Compound  Space group  System  Functional  Remark  Result  measured
rhombohedral BeIr3Ce2  R-3m, No. 166  -  r2SCAN meta-GGA  -  electronic density of states at the Fermi level N(E_F) 0.84 per eV per atom  -
cubic sodium chlorate  -  -  r2SCAN meta-GGA  -  highest longitudinal-optic (LO) polar mode frequency 1036 cm-1  -
Li2Co2Rh2Ga5  R-3m  -  r2SCAN+DMFT at 600 K with a fixed double counting, paramagnetic  -  DMFT-calculated electronic gap of the paramagnet 0.0 eV; m*/m_DFT from DMFT 1.28; Sommerfeld parameter γ per f.u. in dynamical mean-field theory (DMFT) 14.8 mJ/(mol K²); maximum instantaneous local moment along a single axis (DMFT) 1.40 μ_B; maximum single-axis long-lived local moment of the paramagnetic phase from DMFT 0.20 μ_B  -
orthorhombic Mo2VNbB4  Amm2, No. 38  boron-site carbon (C_{B}) (site 1 of 3), substitution level 1/12  r2SCAN+SOC  doubtful: it includes the strain energy of another functional's geometry  energy of substitution 1.99 eV  -
hexagonal MoWSe4  P-6m2, No. 187  holes  HSE06 with spin–orbit coupling  -  max. power factor/τ (T = 300 K) 6.8 ×10¹⁰ W/(m K² s); max. power factor/τ (T = 600 K) 15 ×10¹⁰ W/(m K² s); max. power factor/τ (T = 900 K) 24 ×10¹⁰ W/(m K² s)  -
monoclinic Fe4Ge3  C2/m, No. 12  -  r2SCAN meta-GGA  the magnetic order is undecided  max. atomic moment 2.64 μ_B; magnetization 0.02 T; absolute value of the spin polarization at E_F 7 %; min(E_non-FM) − E_FM -22 meV per magnetic atom  -
monoclinic PtCuCl4  C2/c, No. 15  -  r2SCAN+rVV10  -  electron effective mass m_e* at 2° from c 3.9 m₀; effective electron mass in the b direction 16 m₀; electron effective mass m* along a direction tilted 2° from the reciprocal axis a* 22 m₀  -
tetragonal Zn2CdMgO4  I-42m, No. 121  -  DFT (PBEsol)  -  compression modulus 127 GPa  -
hexagonal Cd3K5F12  P-62m, No. 189  -  r2SCAN meta-GGA  -  nearest-neighbour bond length d(Cd–F) 2.14 Å; nearest-neighbour bond length d(K–F) 2.60 Å  -
monoclinic PtLaGe2  P21/m, No. 11  neutral germanium vacancy defect (VGe) (4-fold site), 32-atom supercell  r2SCAN meta-GGA  -  average DOS within approximately ±0.4 eV of the Fermi level 0.409 states/eV per atom  -
monoclinic Eu2BN2I  P21/m, No. 11  -  r2SCAN meta-GGA  -  m_e* (DOS) 0.30 m₀; conduction-band effective DOS at 300 K 4.1e+18 cm⁻³; energy difference from the first conduction band to the next with the same spin 0.49 eV; exchange splitting between the conduction band minima of the two spin channels 0.18 eV; hole effective mass m_h* 36 m₀; hole density-of-states effective mass 17 m₀  -
monoclinic chromic chloride  -  temperature: 600 K  r2SCAN+U+rVV10  -  median group velocity v_g of the heat carriers in the direction of maximum thermal conductivity 2.4 km/s; median τ_ph (heat carriers, highest-κ direction) 4.5 ps  -
Rb3Pa3UN8  R-3m  -  r2SCAN meta-GGA  -  electron band mass 4.70 m₀  -
Na (110)/ZrO2-terminated cubic perovskite-structured BaZrO3 (001)  -  -  r2SCAN+rVV10  -  interfacial distance 2.03 Å  -
CuBC4N4  P-43m  -  DD-r2SCANH with spin-orbit coupling  -  excess of the smallest direct bandgap over the fundamental bandgap at the DD-r2SCANH level 0.15 eV  -
orthorhombic GaZn2MgSr  Imm2, No. 44  -  SOGGA11  -  volume per atom 24.2 Å³/atom  -
SbAsTe3  Pnma  -  r2SCAN+rVV10  -  shear elastic modulus 14.3 GPa; tensile modulus 36.1 GPa; ν 0.26; calculated density 6.08 g cm⁻³; B 23.6 GPa; A^U 1.8  -
MnSn2Te4  C2/m  -  r2SCAN+rVV10  -  vibrational Helmholtz energy A_vib at 50 K 16 meV/atom; vibrational Helmholtz energy A_vib at 100 K 8 meV/atom; vibrational Helmholtz energy A_vib at 200 K -24 meV/atom; vibrational Helmholtz energy A_vib at 298 K -68 meV/atom; vibrational Helmholtz energy A_vib at 600 K -246 meV/atom; vibrational Helmholtz energy A_vib at 1000 K -542 meV/atom  -
trigonal Ta2SrPb3Se9  P-3m1, No. 164  -  MACE-MPA-0 (machine-learned potential)  without LO-TO splitting  highest Γ-point phonon frequency 258 cm-1  -
monoclinic AgBrCl  P21/m, No. 11  uniaxial strain ∥ [010]: +2%, transverse dimensions constant  rVV10  -  average DOS within approximately ±0.2 eV of the Fermi level 0.732 states/eV per atom; strain energy E_s 2.037 meV/atom; stress along the uniaxial loading direction (positive for tension) 1.149 GPa  -
delafossite CuAlO2  R-3m  +0.5% biaxial strain in the (10-10) plane  DFT (PBEsol)  without LO-TO splitting  highest Γ-point phonon frequency 745 cm-1  unstrained CuAlO2 (delafossite, R-3m): highest zone-centre phonon = 767 cm⁻¹ (powder, Raman spectroscopy)
orthorhombic Pd6Si  Cmcm, No. 63  -  r2SCAN meta-GGA  -  resistivity × MFP, worst axis 22.1 ×10⁻¹⁶ Ω m²  -
LaF3  Pmmn  (010) surface, ending in half a plane of F over LaF, from the bulk band edges  HSE06 hybrid DFT  -  conduction band minimum below the vacuum level 0.99 eV  -
trigonal GaZnCuY3Mg3  P3, No. 143  neutral yttrium vacancy defect (VY), 27-atom supercell  r2SCAN meta-GGA  -  average displacement of first-nearest-neighbor atoms away from the defect site -0.015 Å; maximum change in position of a host atom 0.186 Å  -
monoclinic Pt2CuS4  P2/m, No. 10  -  r2SCAN meta-GGA  -  shear elastic modulus 44 GPa; tensile modulus 116 GPa  -
tetragonal Ga4Nb2Ti  I4/mmm, No. 139  -  r2SCAN meta-GGA  -  average Bader charge of Ti 1.29 e; average Bader charge of Nb 0.66 e; average Bader charge of Ga -0.65 e  -
trigonal Pr2CaS3  P-3m1, No. 164  keeping the CaLu2S3 lattice  TASK  -  average DOS within approximately ±0.2 eV of the Fermi level 1.062 states/eV per atom; spin polarization near E_F 84.01 %; largest local spin magnetic moment μ_spin 2.106 μ_B  -
tetragonal Pd4YSr2Sb3  P-4m2, No. 115  -  r2SCAN meta-GGA  metallic, and in good metals electrons carry most of the heat  K/G 3.86; compressional wave velocity 3.78 km/s; transverse wave speed c_T 1.66 km/s; v_m 1.87 km/s; θ_D 194 K; glass limit of κ_lat 0.48 W m⁻¹ K⁻¹  -
spinel Sn3N4  Fd-3m  Sb on Sn's site, site 16d at 0.5 0.5 0.5  r2SCAN with HSE06 band edges  -  (1+/0) level's depth below the conduction band minimum 0.01 eV  -
rhombohedral Al6C3N2  R-3m, No. 166  uniaxial strain ∥ [1-100]: +1%, transverse dimensions constant  DFT (PBEsol)  -  strain energy E_s 0.990 meV/atom; stress along the uniaxial loading direction (positive for tension) 2.853 GPa  -
CuInSe2  P3m1  -  HSE06 hybrid DFT  -  computed band gap 0.62 eV  CuInSe2 (I-42d): band gap = 1.05 eV (optical absorption)
Pd8In2Sb  C2/m  -  r2SCAN meta-GGA  -  average Bader charge of Pd -0.27 e; average Bader charge of In 0.77 e; average Bader charge of Sb 0.63 e  -